DFT results

r2SCAN run on GaCu2Mn in F-43m finished: ΔE_f = -0.11 eV per atom
r2SCAN run on Rh2BaSi2 in P21/c finished: 5p orbital population per Ba atom (occupied states) = 6.0, barium 5p band centre (filled states only, Fermi level at zero) = -13.47 eV, 4d orbital population per Rh atom (occupied states) = 8.5, rhodium 4d band centre (filled states only, Fermi level at zero) = -3.08 eV, 3p orbital population per Si atom (occupied states) = 2.9, silicon 3p band centre (filled states only, Fermi level at zero) = -3.37 eV
r2SCAN run on InScAg2S4 in I-4 finished: rms vibrational amplitude of silver along a single axis at T = 298 K = 0.200 angstrom, rms vibrational amplitude of scandium along a single axis at T = 298 K = 0.127 angstrom, rms vibrational amplitude of indium along a single axis at T = 298 K = 0.135 angstrom, rms vibrational amplitude of sulfur along a single axis at T = 298 K = 0.142 angstrom
r2SCAN run on Mg3Au2Zn in P4/mmm finished: reflectivity for light of wavelength 450 nm = 86 %, reflectivity for light of wavelength 550 nm = 89 %, reflectivity for light of wavelength 633 nm = 89 %, reflectivity for light of wavelength 650 nm = 89 %
r²SCAN with HSE06 band edges run on HfSrSi3O9 in P-6c2, N_O center, site 6k at 0.42 0.29 0.25 (remark: further charges may be stable) finished: unpaired-spin count for q = 0 = 1, unpaired-spin count for q = -1 = 0.00
r2SCAN run on IrTi(101) slab in P4/mmm finished: surface energy per unit area = 1.85 J/m²
HSE06 run on YScO3 in Ibca, interstitial Y finished: charge-state transition level (2+/+) referenced to the VBM = 4.56 eV, charge-state transition level (2+/+) under the CBM = 1.08 eV, charge-state transition level (+/0) referenced to the VBM = 4.92 eV, charge-state transition level (+/0) under the CBM = 0.71 eV
r2SCAN run on TcTiLi4O6 in C2 finished: main component V_zz of the EFG tensor at Ti = -0.30 ×10²¹ V/m², EFG asymmetry (Ti) = 0.03, absolute value of eQV_zz/h at the titanium nucleus = 1.76 MHz, highest Ti NQR frequency = 0.378 MHz, main component V_zz of the EFG tensor at Tc = 0.99 ×10²¹ V/m², EFG asymmetry (Tc) = 0.13
RPBE run on β-magnesium molybdate finished: mean atomic volume = 14.5 Å³ per atom; vs expt.: volume 13.23 Å³/atom (293 K, diffraction)
r2SCAN run on Cu4PtCa2Ge3 in P-4m2 finished: 3d-projected local density of states at the Fermi level per eV per calcium atom = 0.26, 5d-projected local density of states at the Fermi level per eV per platinum atom = 0.36, 3d-projected local density of states at the Fermi level per eV per copper atom = 0.14, 4s-projected local density of states at the Fermi level per eV per germanium atom = 0.034, 4p-projected local density of states at the Fermi level per eV per germanium atom = 0.56
r²SCAN + spin-orbit coupling run on RbSbBrF3 in P-1, negative charge carriers (e⁻) finished: maximum PF/τ at 300 K = 4.8 ×10¹⁰ W/(m K² s), maximum PF/τ at 600 K = 12 ×10¹⁰ W/(m K² s), maximum PF/τ at 900 K = 14 ×10¹⁰ W/(m K² s)
HSE06 run on Al4InN5 in P21 finished: computed smallest direct band-gap energy E_g,dir = 4.20 eV; vs expt.: Al0.8In0.2N (alloy, P63mc): band gap 4.24 eV (film, along c, 300 K, spectroscopic ellipsometry)
r2SCAN run on Ga2AgCuY2 in P3m1 finished: reflectivity for light of wavelength 450 nm = 36 %, reflectivity for light of wavelength 550 nm = 55 %, reflectivity for light of wavelength 633 nm = 60 %, reflectivity for light of wavelength 650 nm = 61 %
PBEsol run on NbW2C2 in R-3m finished: ΔE_f = -0.28 eV per atom
r²SCAN+rVV10 run on CsCl-type NdCd(110)/α-SrTa2O6(001) (remark: this method failed a lab check: work of separation) finished: work of separation per unit area = 1.46 J/m²
r²SCAN+rVV10 run on orthorhombic Cu2SnTe3(010)/orthorhombic GeSe(001) finished: shortest interatomic distance across the interface = 2.36 angstrom, interface dipole potential = -0.01 eV